First-principles data

Q: What does r²SCAN+rVV10 with HSE06 band edges give for a rhombohedral As(0001)/hexagonal WS2(0001) Schottky contact (remark: this method failed a lab check: a barrier's change between two metals on one substrate)?
A: The n-type Schottky barrier height is 0.40 eV and the p-type Schottky barrier height is 1.11 eV.

Q: What does r²SCAN+DMFT at 600 K with a fixed double counting, paramagnetic give for WFe2 (space group P63/mmc)?
A: The E_g (DMFT, paramagnetic) is 0.0 eV, the maximum DMFT instantaneous local moment √⟨m_z²⟩ is 1.92 μB and the max. long-lived local moment m_z (DMFT, PM phase) is 0.66 μB.

Task: estimate the r²SCAN+U result for ZrVO4 (space group I41/a).
Answer: V_zz at the Zr nucleus 1.40 ×10²¹ V/m², EFG asymmetry parameter η at the Zr site 0.00, magnitude of C_Q(Zr) 5.96 MHz, maximum zirconium nuclear quadrupole resonance (NQR) frequency 1.79 MHz, V_zz at the V nucleus -2.32 ×10²¹ V/m² and EFG asymmetry parameter η at the V site 0.00

Q: What does r²SCAN give for a (111)-oriented cubic Laves phase HfW2 surface (terminated by a half layer of W over Hf)?
A: The half the trace of the surface stress tensor (tensile positive) is 1.7 N/m.

Q: What does r²SCAN+rVV10 give for a (100)-oriented B3 aluminum antimonide surface (terminated by a half layer of Al over Sb)?
A: The E_surf is 0.99 J m⁻².

Q: What does HSE06 + SOC give for indium antimonide-I?
A: The equilibrium electron-hole pair density of the undoped crystal at 300 K is 5.1e+16 per cm³, the equilibrium electron-hole pair density of the undoped crystal at 600 K is 4.9e+17 per cm³ and the equilibrium electron-hole pair density of the undoped crystal at 900 K is 1.7e+18 per cm³.

Q: What does r²SCAN+rVV10 shifted to the HSE06 gap give for Ba2CdAs2 (space group Cmc21)?
A: The refractive index extrapolated to infinite wavelength is 3.06, the electronic part of the relative permittivity (ε_el) is 9.37, the refractive index at 589 nm is 3.72, the long-wavelength birefringence is 0.016, the Δn(589 nm) is 0.264 and the direct absorption onset at α = 1 μm⁻¹ is 1.29 eV.

In the lab, Li3VO4 (Pmn21) shows a volume of 10.65 Å³/atom (diffraction).
Q: What does r²SCAN give for lithium orthovanadate (Li3VO4) (space group Pmn21)?
A: The V/N is 10.5 A^3/atom.